We ran r2SCAN+rVV10 on Zr4S3Se2Te3 [P3m1] (on the lattice of Mo4S3Se2Te3) and found that its mean nearest-neighbour (NN) spacing is 2.668 Å and its average distance from the Zr site to its 6 nearest neighbors is 2.689 Å.
When Fe2SiO4 [Pnma] (at 300 K) is calculated with r2SCAN+U, the grain-interior phonon thermal conductivity parallel to a at 100 nm grain size is 1.8 W/(m·K), the lattice thermal conductivity κL of an individual 100 nm crystallite along the b axis is 4.3 W/(m·K) and the c-axis lattice thermal conductivity of a single 100 nm grain is 3.7 W/(m·K).
When MgAu2AgAl2 [P-3m1] is calculated with r2SCAN, the density of states N(E) averaged over approximately EF ± 0.2 eV is 0.217 states/eV per atom, the Drude plasma energy ħω_p averaged over directions is 7.342 eV, the ħω_p,ab is 7.479 eV, the c-axis Drude plasma frequency is 7.059 eV, the ⟨ρλ⟩ (orientational average) is 11.46 10⁻¹⁶ Ω m² and the in-plane ρλ product is 11.02 10⁻¹⁶ Ω m².
When Cs7Fe2O8 (cesium iron oxide) [P2_1/c, no. 14] is calculated with r2SCAN+U, the elastic tensor component C11 is 34.2 GPa, the elastic tensor component C12 is 17.6 GPa, the elastic tensor component C13 is 20.7 GPa, the elastic tensor component C22 is 47.5 GPa, the elastic tensor component C23 is 18.3 GPa and the elastic tensor component C33 is 48.1 GPa.
We ran r2SCAN on ScCu2P2 (scandium copper phosphide) [P-3m1, no. 164] and found that its calculated Eg is 0.00 eV.
We ran HSE06 on intermetallic Sr2CoCu [R3m, no. 160] and found that its calculated Eg is 0.00 eV.
We ran r2SCAN on CsAlSi (cesium aluminum silicide) [P4/nmm, no. 129] and found that its net magnetization is 0.00 μB/atom.
When SrCaZn2 [Amm2] is calculated with r2SCAN, the rigidity modulus is 12.6 GPa, the elastic modulus is 33.1 GPa, the Poisson's ratio ν is 0.31, the density is 3.72 g/cc, the inverse volume compressibility is 28.9 GPa and the A^U is 1.7.
We ran r2SCAN on Ti3IrSe6 [R-3] and found that its (ρλ)_max (worst transport axis) is 33.6 ×10⁻¹⁶ Ω m².
When ZrCuSiAs-type AsLaOZn [P4/nmm, no. 129] is calculated with LDA+U, the calculated Eg is 0.41 eV. As measured, it has a band gap of 1.5 eV (tetragonal ZrCuSiAs-type, quoted from earlier work).
When SnH5C2PO3 [Cc] is calculated with r2SCAN+rVV10, the vib. free energy (50 K) is 183 meV/atom, the vib. free energy (100 K) is 181 meV/atom, the vib. free energy (200 K) is 173 meV/atom, the vib. free energy (298 K) is 160 meV/atom, the vib. free energy (600 K) is 99 meV/atom and the vib. free energy (1000 K) is -22 meV/atom.
When intermetallic CaSc3Pt4 [P4/mmm, no. 123] is calculated with r2SCAN, the real part of the dielectric function at 633 nm is -7.7 and the absorptive part ε2 of the complex permittivity for 633 nm light is 9.2.
We ran r2SCAN on Ca2O9Rb2Si3 [Pc, no. 7] and found that its ωLO,max is 1089 cm⁻¹.
When CrO6SbSn [P-31c, no. 163] is calculated with r2SCAN+U, the mean atomic volume is 11.1 Å3/atom.
When GaF2 (gallium fluoride) [C2/c, no. 15] is calculated with r2SCAN, the elastic tensor component C11 is 73.3 GPa, the elastic tensor component C12 is 16.4 GPa, the elastic tensor component C13 is 25.2 GPa, the elastic tensor component C22 is 70.6 GPa, the elastic tensor component C23 is 29.0 GPa and the elastic tensor component C33 is 74.0 GPa.
When orthorhombic GeSe is calculated with rev-vdW-DF2, the a-axis length is 10.953 Å, the cell parameter along the b axis is 3.883 Å and the lattice parameter c is 4.396 Å. In experiments on it, a = 10.818, b = 3.833, c = 4.388 Å (powder XRD, on the paper's own axes).